First-principles data

## triclinic C₉H₁₂BIO₅ in P1̄
r2SCAN+rVV10 results
computed Eg^dir: 3.57 eV
computed band gap in the presence of spin-orbit coupling: 3.53 eV

## monoclinic NaNdSiS₄ in P2₁/m
DFT-HSE06 results
remark: 4f levels left out
computed Eg^dir: 3.50 eV

## trigonal Ba₅Nb₄O₁₅ in P3̄m1
r2SCAN+rVV10 results
computed Eg^dir: 3.23 eV
measured: smallest direct gap 3.9 eV (powder, diffuse reflectance)

## triclinic BeSi₃H₆ in P1̄
DFT-HSE06 results
computed Eg^dir: 3.20 eV

## monoclinic K₂Mn₃I₈ in C2/m
r2SCAN+U+rVV10 results
computed Eg^dir: 3.37 eV
computed band gap in the presence of spin-orbit coupling: 3.18 eV

## CrVO4-type InPO₄ in Cmcm
DFT-HSE06 results
computed Eg^dir: 4.95 eV
computed band gap in the presence of spin-orbit coupling: 4.70 eV
measured: band gap 4.5 eV (orthorhombic)

## rhombohedral EuHf(BO₃)₂ in R3̄
DFT-r2SCAN results
computed Eg^dir: 1.20 eV
computed band gap in the presence of spin-orbit coupling: 0.93 eV

## triclinic CsBiCuF₆ in P1
DFT-HSE06 results
computed Eg^dir: 5.01 eV
computed band gap in the presence of spin-orbit coupling: 4.89 eV

## trigonal ReSi₂O₆ in P3̄1m
DFT-HSE06 results
computed Eg^dir: 2.99 eV

## AgBO2 in I-4m2
DFT-HSE06 results
computed Eg^dir: 3.49 eV

## triclinic BaCa₂ZnF₈ in P1̄
DFT-r2SCAN results
computed Eg^dir: 5.99 eV

## Ba2Hf2(O2)F10 in C2/m
DFT-HSE06 results
computed Eg^dir: 6.05 eV

## Tl5USe5 in C2/m
DFT-HSE06 results
computed Eg^dir: 1.57 eV

## monoclinic Rb₂HgO in Cm
DFT-HSE06 results
computed Eg^dir: 1.78 eV
computed band gap in the presence of spin-orbit coupling: 1.48 eV
computed minimum direct band gap with spin-orbit coupling: 1.79 eV

## monoclinic Na₂Bi₂US₆ in C2/m
r2SCAN+rVV10 results
computed Eg^dir: 1.06 eV
computed band gap in the presence of spin-orbit coupling: 0.70 eV

## MgSnSe2 in R-3m
DFT-HSE06 results
computed Eg^dir: 0.93 eV
computed band gap in the presence of spin-orbit coupling: 0.74 eV
computed minimum direct band gap with spin-orbit coupling: 0.89 eV

## orthorhombic Na₂AgRhF₈ in Cmmm
DFT-r2SCAN results
computed Eg^dir: 0.27 eV

## hexagonal CaGa₂P₂ in P6₃/mmc
GW (G₀W₀@r2SCAN) results
computed Eg^dir: 1.68 eV
renormalisation factor Z at the valence-band maximum: 0.78
Z factor at the conduction band edge: 0.79
computed band gap in the presence of spin-orbit coupling: 1.01 eV
computed minimum direct band gap with spin-orbit coupling: 1.68 eV

## cubic MnSc₂O₄ in Fd3̄m
DFT-HSE06 results
computed Eg^dir: 4.61 eV

## C4H16N10O6Se in P-1
DFT-HSE06 results
computed Eg^dir: 4.54 eV
computed band gap in the presence of spin-orbit coupling: 4.41 eV

## monoclinic HgUCl₄ in C2/c
r2SCAN+rVV10 results
computed Eg^dir: 0.85 eV
computed band gap in the presence of spin-orbit coupling: 0.72 eV

## monoclinic Nb₃Se₅Cl₇ in P2₁/m
r2SCANh results
computed Eg^dir: 2.10 eV
measured: band gap 1.49 eV (monoclinic, 300 K)

## monoclinic Cs₂Li₂CeO₄ in C2/m
DFT-HSE06 results
computed Eg^dir: 4.14 eV
computed band gap in the presence of spin-orbit coupling: 4.03 eV

## triclinic Ba(AsF₆)₂ in P1
DFT-HSE06 results
computed Eg^dir: 8.10 eV
computed band gap in the presence of spin-orbit coupling: 8.06 eV